{"formula": "half-Heusler yttrium palladium bismuthide", "sg": "F-43m", "xc": "r2SCAN", "calculated least direct gap slope with log volume [eV]": -6.59, "hydrostatic bulk modulus [GPa]": 86.3}
{"formula": "ordered MoTe1.5Se0.5", "sg": "P3m1", "xc": "r2SCAN+rVV10", "calculated least direct gap slope with log volume [eV]": -1.35, "hydrostatic bulk modulus [GPa]": 35.2}
{"formula": "CO7SiY2", "sg": "P-1", "xc": "r2SCAN", "calculated least direct gap slope with log volume [eV]": -1.83, "hydrostatic bulk modulus [GPa]": 137}
{"formula": "BiCu3O2(SeO3)2I", "sg": "Pmmn", "xc": "r2SCAN+rVV10", "calculated least direct gap slope with log volume [eV]": -0.22, "log moment slope with log volume": 0.07, "hydrostatic bulk modulus [GPa]": 60.8}
{"formula": "high-temperature monoclinic bismuth phosphate", "xc": "r2SCAN", "calculated least direct gap slope with log volume [eV]": 1.56, "hydrostatic bulk modulus [GPa]": 55.3, "experimental value": "BiPO4 (P21/c): bulk modulus = 117 GPa (high-pressure powder X-ray diffraction)"}